Task: estimate the DFT-r2SCAN result for hafnium monoboride (HfB) (space group Cmcm).
Answer: resistivity at 300 K 17.4 μΩ cm

Measurements on unstrained InNb3 (Pm-3n) find a band gap of 0 eV (a metal, no gap).
Q: What does DFT-HSE06 give for InNb₃ (space group Pm3̄n) ((110)-plane biaxial strain: +1%, cell clamped out of plane)?
A: The calculated band gap is 0.00 eV.

Task: estimate the DFT-HSE06 result for Ir3NiSi2 (space group P-4m2).
Answer: calculated band gap 0.00 eV

Q: What does DFT-PBEsol give for ScAlN2 (space group P4/mmm) (at 4.5 GPa)?
A: The calculated smallest direct gap is 0.530 eV.

Task: estimate the r2SCAN+rVV10 result for La5AsTe5 (space group C2/m).
Answer: electrons per atom (filled shells, La 5d) 2.0, electrons per atom (filled shells, La 4f) 0.2, band centre from the Fermi level (filled shells, La 4f) -2.44 eV, electrons per atom (filled shells, As 4s) 1.5, band centre from the Fermi level (filled shells, As 4s) -10.60 eV and electrons per atom (filled shells, As 4p) 3.8

Task: estimate the r2SCAN+rVV10 result for FGeSe (space group C2/m).
Answer: electron mass (along b) 0.40 m_e, electron mass (along c) 0.92 m_e and electron mass (normal to the bc plane) 40 m_e

Q: What does PBE0 give for type-I clathrate K₄Si₂₃?
A: The formation energy is 0.03 eV/atom.

When unstrained YN (Fm-3m) is measured, the volume is 14.50 Å³/atom (diffraction).
Task: estimate the DFT-HSE06 result for B1 yttrium nitride (uniaxial strain ∥ [001]: +0.75%).
Answer: volume 14.6 Å³/atom